Calculated properties

With r²SCAN, we obtain for Cu4Mo5O17 (space group P-1, triclinic) an atomic volume of 12.0 Å3/atom. Measurements on it find a volume of 12.15 Å³/atom (diffraction).

With HSE06, on the structure from r2SCAN+U, we obtain for V3MoO6 (space group R3, rhombohedral) an optical dielectric constant of 6.66.